Simulation summary

| compound | space group | system | theory | remark | result | measured |
|---|---|---|---|---|---|---|
| intermetallic Sc<sub>4</sub>Ag<sub>3</sub>Ga | R-3m | - | r²SCAN | - | colour parameter L* 71; a* value 2; CIELAB b* (+ yellow, − blue) -2; C* (CIELAB color) 2 | - |
| SeTeZn<sub>2</sub> | Cm | hole carriers | r2SCAN + SOC | - | thermoelectric power at 300 K and a carrier density of 1e+18 cm⁻³ 402 μV K⁻¹; thermoelectric power at 300 K and a carrier density of 1e+19 cm⁻³ 220 μV K⁻¹; thermoelectric power at 300 K and a carrier density of 1e+20 cm⁻³ 99 μV K⁻¹; thermoelectric power at 300 K and a carrier density of 1e+21 cm⁻³ 38 μV K⁻¹ | - |
| Ce2Ni3OsSi4 | P-4m2 | - | HSE | - | computed energy band gap 0.00 eV | - |
| scandium indium yttrium nitride Sc<sub>3</sub>In<sub>3</sub>YN<sub>7</sub> | R3m | - | GGA-PBEsol | - | computed energy band gap 1.31 eV | - |
| YMn6Ge6 | P6/mmm | - | r²SCAN | - | density of states at the Fermi level 0.26 per eV per atom | - |
| CuNbO3F | P-1 | (001) surface, ending in O over O and Cu | r²SCAN | - | E − E<sub>VBM</sub> of occupied surface states 0.39 eV; empty surface state depth below E<sub>C</sub> 0.61 eV; isotropic surface stress f (tensile positive) 1.4 N/m | - |
| intermetallic Ni<sub>3</sub>IrCu<sub>2</sub> | Fddd | - | r²SCAN | - | zz component of the Cu electric-field-gradient tensor in its principal axis system -0.44 ×10²¹ V/m²; absolute value of the nuclear quadrupole coupling constant of copper 2.35 MHz; highest zero-field quadrupole resonance frequency of the Cu nuclei 1.17 MHz | - |
| B<sub>2</sub>GeO<sub>5</sub> | P1 | - | r2SCAN+rVV10 | - | in-plane effective electron mass m*<sub>e</sub>,∥ 0.57 mₑ; electron density-of-states effective mass 0.60 mₑ; 300 K effective density of conduction-band states N<sub>C</sub> 1.2e+19 per cm³; energy offset of the second conduction band from the first 2.57 eV; effective hole mass 4.6 mₑ; effective hole mass in the layer plane 3.3 mₑ | - |
| LaScF6 | Fm-3m | (100) surface, ending in F over LaScF4 | r²SCAN | - | E − E<sub>VBM</sub> of occupied surface states 1.35 eV; isotropic surface stress f (tensile positive) 0.0 N/m | - |
| zinc cadmium hafnium oxide Zn<sub>3</sub>CdHfO<sub>6</sub> | R3m | - | MACE-MPA-0 (machine-learned potential) | - | volume per atom 13.5 Å3/atom | - |
| Bi<sub>2</sub>OS<sub>2</sub> | Cmc2<sub>1</sub> | - | HSE06 + SOC | - | Seebeck coefficient at zero doping and 900 K with 1/τ(E) ∝ DOS(E) -552 μV K⁻¹ | - |
| amorphous O<sub>45.45</sub>Hf<sub>18.18</sub>Si<sub>18.18</sub>N<sub>18.18</sub> | - | N<sub>O</sub> | HSE | this method failed its lab check in oxides; a learned potential made the glass | site-to-site standard deviation of the ε(0/-1) transition level relative to the valence band maximum 0.45 eV | - |
| intermetallic CuPt | Pmma | - | HSE | doubtful | average electron speed at the Fermi level 6.973 10⁵ m/s | - |
| PbS<sub>2</sub> (lead disulfide) | I4/mcm | one lead and one sulfur atom with their lattice sites swapped, charge: 0 | r²SCAN | ends as another defect, in which an exchanged atom lies far from the site that it was given | formation energy of a close antisite pair 1.66 eV | - |
| cadmium beryllium selenide CdBe<sub>2</sub>Se<sub>3</sub> | Fdd2 | - | r²SCAN | signs depend on the cell's orientation | piezoelectric stress constant (e<sub>15</sub>) 0.06 C/m²; piezoelectric stress constant (e<sub>24</sub>) 0.00 C/m²; piezoelectric stress constant (e<sub>31</sub>) 0.02 C/m²; piezoelectric stress constant (e<sub>32</sub>) -0.03 C/m²; piezoelectric stress constant (e<sub>33</sub>) 0.01 C/m² | - |
| Sr4Bi2O | I4/mmm | Bi vacancy | DD-RSH-CAM | By its imaginary polar vibration the perfect crystal would distort at 0 K, and these numbers are for the undistorted form | ε(+/2+) − E<sub>v</sub> 0.58 eV; E<sub>c</sub> − ε(+/2+) 0.94 eV; ε(0/+) − E<sub>v</sub> 1.52 eV; E<sub>c</sub> − ε(0/+) 0.00 eV | - |
| Bi<sub>2</sub>ZnTiO<sub>6</sub> (bismuth zinc titanate) | Cm | - | r2SCAN+rVV10 | - | spontaneous polarisation 154 μC/cm2; switching energy barrier ΔE (upper limit) 134 meV atom⁻¹; upper bound on the polar well depth 134 meV atom⁻¹; upper bound on the ideal switching field 22.8 MV/cm; E<sub>nonpolar</sub> − E<sub>polar</sub> 134 meV atom⁻¹ | - |
| calcium platinum aluminum germanide Ca<sub>3</sub>PtAl<sub>3</sub>Ge<sub>2</sub> | P-62m | - | r²SCAN | - | colour parameter L* 78; a* value -8; CIELAB b* (+ yellow, − blue) 6; C* (CIELAB color) 10 | - |
| Nb5V2 | I4/mmm | -2.4% biaxial strain in the (001) plane | SevenNet-l3i5 (machine-learned potential) | - | volume per atom 16.6 Å3/atom | - |
| Pnma Sb2Se3(101) on P-3m1 BaMg2Sb2(0001), fit 2 | - | - | r2SCAN+rVV10 | - | separation work 0.443 J m-2; closest atomic contact across the interface 2.64 Å; interface dipole 0.663 eV | - |
| CrF<sub>5</sub>MgS | P1 | - | r2SCAN+U | - | C24 0.1 GPa; C25 -6.5 GPa; C26 -1.8 GPa; C34 -0.7 GPa; C35 -14.8 GPa; C36 0.0 GPa | - |
| Si/Ge<sub>0.25</sub>Si<sub>0.75</sub>, pseudomorphic on Si(110) | - | - | HSE06 + SOC | - | E<sub>c</sub>(Ge0.25Si0.75) - E<sub>c</sub>(Si) 0.0602 eV; E<sub>v</sub>(Si) - E<sub>v</sub>(Ge0.25Si0.75) -0.276 eV; computed bandgap of Si 1.12 eV; computed bandgap of Ge0.25Si0.75 0.907 eV | the interface of Si with Si0.75Ge0.25: conduction band offset = 20 meV (Si0.75Ge0.25's edge is the higher, film, SiGe compressively strained on unstrained Si, type II, heavily doped, uncertainty at least 60 meV, X-ray photoelectron spectroscopy), valence band offset = 180 meV (Si0.75Ge0.25's edge is the higher, film, strained, on unstrained Si (y = 0), error 60 meV, in situ x-ray photoemission) |
| BaO<sub>6</sub>Pb<sub>2</sub>Te | P2<sub>1</sub>/c | - | r²SCAN | - | zz component of the Te electric-field-gradient tensor in its principal axis system 6.86 ×10²¹ V/m²; electric field gradient asymmetry η at the tellurium nucleus 0.54 | - |
| AgAlSe<sub>2</sub> (silver aluminium diselenide) | R-3m | - | HSE | - | computed direct band gap 2.244 eV | AgAlSe2 (I-42d): band gap = 2.55 eV |
| As<sub>4</sub>OsSi<sub>4</sub> | P1 | - | r²SCAN | - | reciprocal of the direction-averaged inverse hole effective mass 0.870 mₑ | - |
| barium bismuth oxide Ba<sub>2</sub>Bi<sub>2</sub>O<sub>5</sub> | Ima2 | -1.5% (001) biaxial strain | r²SCAN | - | energy relative to the unstrained structure 4.096 meV atom⁻¹; average in-plane stress (σ<sub>xx</sub> + σ<sub>yy</sub>)/2 (tensile > 0) -2.067 GPa | - |
| intermetallic Sc<sub>3</sub>RuAl<sub>3</sub>Sn<sub>2</sub> | P-62m | - | r²SCAN | - | volume per atom 19.6 Å3/atom | - |
| intermetallic Ni<sub>3</sub>Sn | Fm-3m | - | r²SCAN | - | real part ε<sub>1</sub> of the complex permittivity for 633 nm light -4.0; imaginary part of the dielectric function at 633 nm 13 | - |
| palladium aluminum phosphide Pd<sub>5</sub>AlP | P4/mmm | - | r²SCAN | metallic, and in good metals electrons carry most of the heat | B/G ratio 2.61; longitudinal wave velocity 5.42 km/s; transverse sound velocity 2.73 km/s; mean sound speed 3.06 km/s; Debye temperature θ<sub>D</sub> 372 K; κ<sub>L</sub>,min 1.0 W/m-K | - |
| intermetallic Sr<sub>3</sub>Ag<sub>3</sub>Zn<sub>8</sub> | Immm | - | r²SCAN | - | optical absorption per unit volume of a small spherical particle in water between 400 and 700 nm 20 μm²/μm³; optical absorption per unit volume of a small spherical particle in water between 700 and 1350 nm 3.3 μm²/μm³ | - |
| Ti2VFe | P4/mmm | - | r²SCAN | - | volume per atom 14.3 Å3/atom | - |
| Ba<sub>3</sub>GeO (010)/Si (100) interface | - | - | r2SCAN+rVV10 | - | separation work 2.06 J m-2; closest atomic contact across the interface 1.66 Å; interface dipole -2.86 eV | - |